Calculated properties

[MS0] Si₇C in Amm2, biaxially strained by -1% in the (010) plane: calculated energy band gap = 0.00 eV
[HSE06] AgAlO₂ (silver aluminate) in Pna2₁, +1.5% [010] uniaxial strain: calculated energy band gap = 2.37 eV [lab value: unstrained AgAlO2 (Pna21): band gap = 2.83 eV]
[HSE06] CaAu₂O₄ in I4₁/a: calculated energy band gap = 3.35 eV
[HSE06] K₂BaCdAs₂ in Pmc2₁: calculated energy band gap = 0.76 eV
[PBEsol] CoMn₂VO₆ in R3 (remark: doubtful): calculated energy band gap = 0.00 eV
[vdW-DF3-opt2] HfZrPt2Pd4 in P4/mmm: calculated energy band gap = 0.00 eV
[HSE06] RuAsTe in P2₁/c: calculated energy band gap = 1.64 eV
[HSE06] Cu₃AsS₀.₄₁₇Se₃.₅₈₃ in I4̄2m, configurationally random alloy: calculated energy band gap = 0.00 eV